Calculated properties

Compound, Space group, Case, Theory, Remark, Result, experiment
melilite-type Be₂Er₂GeO₇, -, -, HSE06, -, high-frequency relative permittivity 3.40; index of refraction 1.84; Δn 0.036; sub-bandgap reflectance 0.088; optical polarizability 13.5 Å³ per formula unit, -
Ag (001)–MgWO₄ (010) (wolframite type) interface, -, -, r2SCAN+rVV10, this method failed a lab check: a work of adhesion's change between two substrates, interface separation energy 0.56 J/m2; adhesion work (no more than twice the surface energy of the metal) 0.56 J/m2; angle of contact 125 °, -
Ag2AlF5, Immm, -, r2SCAN, -, phonon free energy F_ph(50 K) 49 meV per atom; phonon free energy F_ph(100 K) 46 meV per atom; phonon free energy F_ph(200 K) 31 meV per atom; phonon free energy F_ph(298 K) 6 meV per atom; phonon free energy F_ph(600 K) -107 meV per atom; phonon free energy F_ph(1000 K) -315 meV per atom, -
InCu₂Ta, Fm3̄m, +3% biaxial (110) strain at constant perpendicular cell length, PBEsol, -, minimum optical phonon frequency ω_min at the Γ point (imaginary modes negative) 110.9 cm^-1, -
Cu₂PtLa, R3m, constrained to the LaNiCu₂ lattice, r2SCAN, -, minimum optical phonon frequency ω_min at the Γ point (imaginary modes negative) 89.99 cm^-1, -
CoSbTe, P213, "(211) surface, no spin", r2SCAN, may be polar, surface energy per unit area 1.00 J/m2, -
ZrTi2Al, Amm2, -, r2SCAN, -, magnetic moment per atom 0.00 μB per atom, -
Pt₂Ru₃V₄, C2/m, -, r2SCAN+SOC, -, MAE/V 0.53 MJ/m³; κ (magnetic hardness) 3.93; theoretical maximum energy product 9 kJ/m³; total spin magnetisation (μ₀M_spin) 0.21 T, -
V₄CeO₁₂, I4₁/acd, -, r2SCAN, -, magnetic moment per atom 0.00 μB per atom, -
Mn4AlGe, Pmc21, -, r2SCAN, -, 44 component of the elastic stiffness tensor in Voigt notation 39.4 GPa; 55 component of the elastic stiffness tensor in Voigt notation 77.5 GPa; 66 component of the elastic stiffness tensor in Voigt notation 85.5 GPa, -
MoTa₂Si₂, P4/mbm, -, r2SCAN+SOC, -, density of states N(E) averaged over approximately E_F ± 0.2 eV 0.524 states/eV per atom, -
spiroffite (Mn₂Te₃O₈), -, -, r2SCAN+U, -, m_e* (8° from [101̄]) 0.69 mₑ; m_e* (13° from [101]) 3.2 mₑ; b-axis electron effective mass 4.0 mₑ, -
MnScGaS4, Pnma, -, r2SCAN, -, constant-volume specific heat capacity at 298 K 0.531 J/(g K), -
TlFeCl5, P-1, -, r2SCAN+U+rVV10, -, splitting between the top valence band and the next same-spin band 0.02 eV, -
B2 GaRh, Pm3̄m, -, r2SCAN, -, formation energy from the elements -0.73 eV atom⁻¹, formation enthalpy -0.759 eV per atom (by direct synthesis calorimetry)
Co₂CaBaF₈ (110) surface, P1̄, "terminated by 2 F, with F beneath, from the bulk band edges", r2SCAN+U, -, surface EA 2.34 eV, -
Cs2PbCl2At2, I4/mmm, "(100) surface, 5.7 Å film", HSE06, -, surface ionization energy 5.83 eV, -
grossite (Al₄CaO₇), -, "O interstitial (Oᵢ), under the most favorable growth conditions for the defect", r2SCAN with HSE06 band edges, further charges may be stable, defect formation energy at mid-gap 2.00 eV, -
Bi₂Ba₅OTe, P4/mmm, -, PBEsol+D3(BJ), doubtful: it includes the strain energy of another functional's geometry, formation energy from the elements -1.52 eV atom⁻¹, -
Bi₃MgSc₅, P6₃/mcm, -, r2SCAN, -, formation energy from the elements -0.52 eV atom⁻¹, -
C₃H₁₀Cl₂N₂O₄, P1̄, -, r2SCAN+SOC, -, hole-band spin splitting 0.00 meV; valence-band spin-splitting strength α_v 0.00 eV Å; spin-orbit-induced spin splitting in the conduction band 0.00 meV; k-linear conduction-band spin-splitting coefficient 0.00 eV Å, -
Nb₄O₅, P4₂/nmc, -, r2SCAN, -, main component V_zz of the EFG tensor at Nb 4.35 ×10²¹ V/m²; electric field gradient asymmetry η at the niobium nucleus 0.05; abs(C_Q) for Nb 33.7 MHz; frequency of the uppermost Nb NQR line 5.61 MHz, -
GaInSb, P6₃/mmc, -, rVV10, -, calculated electronic band gap 0.00 eV, -
Bi₂Sn₂Au₂Pt, C2/m, -, r2SCAN, -, free-carrier plasma frequency 6.20 eV; RMS Fermi velocity 9.96 ×10⁵ m/s; product of resistivity and mean free path 13.5 ×10⁻¹⁶ Ω m²; smallest principal plasma frequency 4.70 eV; largest principal plasma frequency 7.17 eV; product of bulk resistivity and mean free path (ρ_0λ) along the optimal axis 10.5 ×10⁻¹⁶ Ω m², -